Simulation summary

According to r²SCAN, Ba2RhPtGe [P4/nmm] has a field gradient's asymmetry (Rh) of 0.00, a field gradient Vzz (Ge) of -1.26 ×10²¹ V/m², a field gradient's asymmetry (Ge) of 0.00, a quadrupole coupling size (Ge) of 5.97 MHz and a highest NQR line (Ge) of 0.994 MHz.
According to r2SCAN+rVV10, C6H4AgNO2 [P2_1/c] has a gap slope with pressure of -161 meV/GPa, a theoretical gap slope with log volume of 3.04 eV, a theoretical least direct gap slope with log volume of 3.00 eV and a hydrostatic bulk modulus of 19.0 GPa.
At the r2SCAN+rVV10 with HSE06 band edges level, N on Se's site in CdGa4Sb4Se [R3m] (in the growth that favours it most) shows a formation energy with Fermi level at valence band top (charge 0) of 1.95 eV and a formation energy with Fermi level at valence band top (charge -1) of 1.97 eV.
According to r2SCAN+rVV10, rhombohedral Sb2Se3 has a mean Bader basin volume (Sb) of 22.5 Å³ and a mean Bader basin volume (Se) of 30.3 Å³.
At the r²SCAN level, 6H-SiC(000-1) covered by PtTe shows an interface energy of 0.67 J/m².
At the r²SCAN level, Ca2Pt2Ga intermetallic [C2/c] shows a rms displacement at 298 K (Ga, a) of 0.091 Å, a rms displacement at 298 K (Ga, b) of 0.099 Å and a rms displacement at 298 K (Ga, c) of 0.080 Å.
According to HSE06, enargite-type Cu3PSe4 has a net moment of 0.00 μB per atom.
According to r²SCAN, Ba2Au3Zn4In [P-4m2] has a colour CIELAB (L*) of 84, a colour CIELAB (a*) of 0.00, a colour CIELAB (b*) of 5 and a colour CIELAB (C*) of 5.
At the r2SCAN with hybrid band edges level, a-Zn0.9Y0.1O1.05 on a 4H-SiC substrate (remark: a learned potential made the glass) shows a hole barrier of 1.811 eV.
At the r²SCAN level, Ag7Ga5 intermetallic [C2/m] shows a nearest neighbours (Ag–Ga) of 2.72 Å.
At the LDA level, Zr5Al3 intermetallic [I4/mcm] (remark: doubtful: it includes the strain energy of another functional's geometry) shows an energy of formation of -0.36 eV per atom. When it is measured, the formation enthalpy is -384 kJ/mol (Knudsen effusion).
According to r²SCAN, Nb6C5H [C2/m] has a theoretical band gap of 0.00 eV.
At the r2SCAN shifted to the HSE06 gap level, F5KNaNbO [P4/nmm] shows a refractive index at long wavelengths of 1.48, an electronic permittivity of 2.20, a refractive index at 589 nm of 1.50, a birefringence at long wavelengths of 0.128, a birefringence at 589 nm of 0.137 and a Abbe number of 57.
At the r²SCAN level, the barium strontium zinc phosphide BaSrZnP2 [Cmc2_1] shows a powder d of 7.48 pm/V, a largest d with pump and harmonic polarised alike of 13.1 pm/V and a Miller ratio of 0.016 pm/V.
At the r²SCAN level, a (110) slab of scandium zirconium oxide Sc2ZrO [Cmmm] (terminated by a half layer of Zr over Sc) shows a work function of 3.52 eV.
At the r²SCAN level, MnRhPt intermetallic [Pmm2] shows a largest atomic moment of 4.01 μB, a magnetisation of 0.43 T, a size of the spin polarisation at Fermi level of 40 % and a lead of parallel spins over the best other order of -165.7 meV per magnetic atom.